First-principles data

crystal  space group  system  observed  method  remark  result
zirconium(IV) selenide  P-3m1, #164  temperature: 300  -  r2SCAN+rVV10  -  lattice thermal conductivity along c at 300 K by the Boltzmann equation in r2SCAN 2.22 W/(m K)
Sc5InGaN7  R3m, #160  -  -  r2SCAN  -  mean electron mass 0.37 m_e
In3Al4P4As3  R3m  at 3 GPa  -  HSE06  -  lattice constant a 3.998 Å; lattice constant c 69.10 Å; density 4.172 g/cm³; mean distance to the nearest neighbour 2.426 Å; shortest distance from P to its first shell of neighbours 2.349 Å; longest distance from P to its first shell of neighbours 2.523 Å
SrAg5  F-43m, #216  at p = 0.5 GPa  SrAg5 (P6/mmm) at ambient pressure: volume 21.29 Å³/atom (diffraction)  LDA  -  volume 19.2 Å³/atom
Au8In2Al  C2/m  -  -  r2SCAN  -  states at Fermi level with spin-orbit coupling 0.30 per eV per atom
Pt3Mg  Cmmm  -  Pt3Mg (P4/mmm): volume 14.00 Å³/atom (diffraction)  rev-vdW-DF2  -  volume 15.4 Å³/atom
Ca2Pt3AlSi4  C222, #21  Ni_Pt (4-fold site), substitution level 1/9  -  HSE03  -  density of states within about 0.4 eV of the Fermi level 0.310 states/eV per atom
Ba7Ca2Mn3Cr2O20  C2/m, #12  -  -  HSE06  -  calculated least direct gap 2.23 eV
Na3Hg2  P42/mnm, #136  -  -  r2SCAN  -  permittivity at 633 nm (ε1) -10; permittivity at 633 nm (ε2) 3.6
CaNiGe2O6  P21/c, #14  -  -  r2SCAN+U  -  energy above hull 22 meV/atom; density 4.85 g/cm³
Cs2BaSn2Te4  C2/m, #12  -  -  MACE-MPA-0 (machine-learned potential)  -  energy of formation -0.94 eV/atom
MnGeO  Cm  -  -  r2SCAN  -  electrons per atom (filled shells, Mn 3d) 5.3; band centre from the Fermi level (filled shells, Mn 3d) -3.11 eV; electrons per atom (filled shells, Ge 4s) 1.5; band centre from the Fermi level (filled shells, Ge 4s) -8.14 eV; electrons per atom (filled shells, Ge 4p) 2.5; band centre from the Fermi level (filled shells, Ge 4p) -3.53 eV
Al4(P2S6)3  C2  -  -  r2SCAN+rVV10 and r2SCAN  -  elastic constant (C46) -1.8 GPa
LuAlNb2O8  Cm, #8  with the lattice vectors of LuGaNb2O8  -  r2SCAN  -  mean distance to the nearest neighbour 1.919 Å; mean distance from the Al site to its 6 nearest neighbours 1.996 Å
InGaZnO4  P2/m  F on O's site next to N on O's site, an ordered alloy  -  HSE06  F_O–N_O(+4) may not be converged; the host may rearrange around N_O(+3); N_O(+3) may not be converged  binding energy (positive if they attract) (F_O(+1) + N_O(+3) → F_O–N_O(+4)) -1.50 eV
stannite CZSiS  I-42m, #121  electrons  -  HSE06 with spin–orbit coupling  -  Seebeck coefficient at 900 K (doping 1e+18 per cm³) -488 μV/K; Seebeck coefficient at 900 K (doping 1e+19 per cm³) -297 μV/K; Seebeck coefficient at 900 K (doping 1e+20 per cm³) -161 μV/K
chromium trifluoride  R-3c, #167  -  a = 4.989, c = 13.219 Å (VF3 type)  r2SCAN+D3  D3 may have made this false  lattice constant a 4.929 Å; lattice constant c 13.289 Å
ZrVCu4  F-43m  (110) surface  -  r2SCAN  -  surface energy 2.01 J/m2
orthorhombic-I zirconium oxide  -  F_O, 8c (0.13, 0.71, 0.37)  -  r2SCAN with HSE06 band edges  further charges may be stable  unpaired electrons (charge +1) 0.00; unpaired electrons (charge 0) 1
PbEuF7  P21, #4  -  -  HSE06  -  calculated least direct gap 5.04 eV
LiFeS2  R3m  -  -  r2SCANh  -  calculated least direct gap 1.75 eV; density 2.64 g/cm³; energy above competing phases 118 meV/atom
Nb4Zn  Fmmm, #69  -  -  MACE-MPA-0 (machine-learned potential)  -  volume 17.5 Å³/atom
a-Si0.93B0.07O0.296N1.113  -  -  -  r2SCAN+rVV10  a learned potential made the glass  density 2.901 g/cm³; Young's modulus 211.687 GPa; mean coordination of the cations 3.944; mean bond length 1.708 Å; formation energy -1.369 eV/atom
PbReO4I  Pmn21, #31  -  -  r2SCAN  -  electron mass (along c) 2.5 m_e; electron mass (along a) 2.8 m_e; electron mass (along b) 3.5 m_e